Benchmark for Ni2Mo3O8 (P63mc)

Lattice constant a: calculated: DFT-LDA 5.681 Å; HSE06 hybrid DFT 5.708 Å; r2SCAN+U 5.745 Å; BEEF-vdW 5.801 Å; optB86b-vdW 5.738 Å; optB88-vdW 5.763 Å; r2SCAN meta-GGA 5.727 Å; rev-vdW-DF2 5.757 Å; MS2 5.722 Å; RPBE 5.812 Å; DFT (PBE) 5.775 Å; revPBE 5.801 Å; PBE+U 5.806 Å; DFT (PBEsol) 5.721 Å | experiment: 5.747 Å (15 K, neutron powder diffraction); 5.757 Å (300 K, powder diffraction)
Band gap: calculated: vdW-DF-cx 0.23 eV; HSE06 hybrid DFT 2.79 eV; mBJ, on the r2SCAN+U structure 1.98 eV; optB86b-vdW 0.05 eV; r2SCAN with its own U and V, on the r2SCAN+U structure 3.23 eV; DFT (PBEsol) 0.00 eV; r2SCANh, on the r2SCAN+U structure 2.47 eV; PBE0, on the r2SCAN+U structure 3.53 eV; r2SCAN meta-GGA 1.30 eV; rev-vdW-DF2 0.25 eV; DFT-LDA 0.00 eV; TASK, on the r2SCAN+U structure 1.17 eV; MS2 1.27 eV; DFT (PBE) 0.37 eV | experiment: 1.7 eV (polar hexagonal A2Mo3O8 (kamiokite type), single crystal, optical transmittance)
Lattice constant c: calculated: RPBE 10.12 Å; r2SCAN meta-GGA 9.909 Å; DFT-LDA 9.496 Å; DFT (PBEsol) 9.688 Å; optB86b-vdW 9.88 Å; HSE06 hybrid DFT 9.959 Å; r2SCAN+rVV10 9.849 Å; BLYP 10.06 Å; revPBE 10.08 Å; vdW-DF3-opt2 9.734 Å; DFT (PBE) 9.946 Å; LAK 10.01 Å; vdW-DF2 10.15 Å; BEEF-vdW 10.04 Å | experiment: 9.863 Å (15 K, neutron powder diffraction); 9.88 Å (300 K, powder diffraction)